First-principles data

In experiments on BaAu2S2 (I41/amd), the optical gap is 2.49 eV (at an unstated temperature). Calculations on BaAu2S2 (space group I41/amd) (light: 405, lifetime: 1, gap: HSE06, bands: semilocal) with HSE06, with r2SCAN's spin-orbit correction yield a calculated cell absorber Eg of 2.48 eV.